Crystal, Space group, Functional, Incompressibility [GPa], expt.
C4H10N4O6, "P2_1/c, No. 14", r2SCAN+rVV10, 22, -
Ca2Pd2Al, "Immm, No. 71", r2SCAN, 66, -
TaRu, P4/mmm, r2SCAN, 270, -
YbZnPb, "P6_3mc, No. 186", r2SCAN, 52, -
c-boron monoarsenide, -, r2SCAN+rVV10, 143, bulk modulus 148 GPa (zinc blende)
Ta2Nb, P-3m1, PBEsol, 200, -
Ta3SBr7, Cm, r2SCAN+rVV10, 35, -
Sr3ThSe7, "Imm2, No. 44", r2SCAN+rVV10, 48, -